Cu3Sn (Pmmn): calculated and measured properties

Thermal expansion at 300 K
- calculated, a learned potential, quasi-harmonic to first order, on a structure that the potential relaxed and DFT didn't: 18.2 10⁻⁶/K
- expt.: 19 10⁻⁶/K (polycrystal, 293 K, push-rod dilatometry from -50 to 200 C)

Heat capacity at 300 K
- calculated, a learned potential, quasi-harmonic to first order, at constant pressure, on a structure that the potential relaxed and DFT didn't: 100 J/(K mol Cu3Sn)
- expt.: 101 J/(mol K) (heat capacity, orthorhombic Cu3Ti type)